Computed values

HSE12 gives Cu2Sb-type AlGeMn (+2% isotropic strain within the (110) plane) (remark: doubtful) a V/N of 17.5 A^3/atom. Measurements on unstrained AlGeMn (P4/nmm) find a volume of 15.15 Å³/atom (diffraction).